First-principles data

| formula | symmetry | system | measured | method | result |
|---|---|---|---|---|---|
| B3 AlSb | - | - | thermal conductivity = 0.57 W/(cm K) (300 K, lattice part) | PET-OMat-S (machine-learned potential) | average lattice thermal conductivity at room temperature 38.12 W/(m·K); isotopically pure lattice thermal conductivity κ_pure at room temperature, averaged over x, y and z 39.22 W/(m·K) |
| zinc-blende InP | F-43m | - | thermal conductivity = 68 W/(m K) (cubic, 300 K) | PET-OMAD-S+D3(BJ) (machine-learned potential) | average lattice thermal conductivity at room temperature 58.36 W/(m·K); isotopically pure lattice thermal conductivity κ_pure at room temperature, averaged over x, y and z 58.98 W/(m·K) |
| stishovite (SiO2) | - | -2% uniaxial strain along [110] | unstrained SiO2 (P42/mnm): thermal conductivity = 80 W/(m K) (single crystal, 295 K, time-domain thermoreflectance) | PET-MAD-S 1.6 (machine-learned potential) | average lattice thermal conductivity at room temperature 87.09 W/(m·K); κ_L (⊥ c, 300 K) 73.88 W/(m·K); c-axis lattice thermal conductivity at room temperature 113.5 W/(m·K); isotopically pure lattice thermal conductivity κ_pure at room temperature, averaged over x, y and z 89.11 W/(m·K) |
| ZnAl2O4 spinel | No. 227 | at 6 GPa | ZnAl2O4 (Fd-3m) at ambient pressure: thermal conductivity = 27.3 W/(m K) (ceramic, 97.0% dense, xenon flash) | PET-OMat-S (machine-learned potential) | average lattice thermal conductivity at room temperature 28.14 W/(m·K); isotopically pure lattice thermal conductivity κ_pure at room temperature, averaged over x, y and z 29.03 W/(m·K) |
| zinc-blende GaAs | - | - | thermal conductivity = 0.46 W/(cm K) (high resistivity) | PET-OMat-S (machine-learned potential) | average lattice thermal conductivity at room temperature 30.80 W/(m·K); isotopically pure lattice thermal conductivity κ_pure at room temperature, averaged over x, y and z 31.41 W/(m·K) |
| ordered AlP0.5Sb0.5 | No. 156 | at 2 GPa | - | PET-MAD-S 1.6 (machine-learned potential) | average lattice thermal conductivity at room temperature 31.32 W/(m·K); κ_L (⊥ c, 300 K) 34.29 W/(m·K); c-axis lattice thermal conductivity at room temperature 25.37 W/(m·K); isotopically pure lattice thermal conductivity κ_pure at room temperature, averaged over x, y and z 31.84 W/(m·K) |
| zinc-blende AlP | - | at 1 GPa | AlP (zincblende, F-43m) at ambient pressure: thermal conductivity = 0.9 W/(cm K) | GGA-PBEsol | average lattice thermal conductivity at room temperature 87.64 W/(m·K); isotopically pure lattice thermal conductivity κ_pure at room temperature, averaged over x, y and z 87.64 W/(m·K) |
| ZrPtGe | No. 216 | at 6 GPa | - | PET-OMAD-S (machine-learned potential) | average lattice thermal conductivity at room temperature 17.27 W/(m·K); isotopically pure lattice thermal conductivity κ_pure at room temperature, averaged over x, y and z 17.93 W/(m·K) |
| rock-salt CaSe | - | - | - | PET-MAD-S 1.6 (machine-learned potential) | average lattice thermal conductivity at room temperature 14.74 W/(m·K); isotopically pure lattice thermal conductivity κ_pure at room temperature, averaged over x, y and z 15.95 W/(m·K) |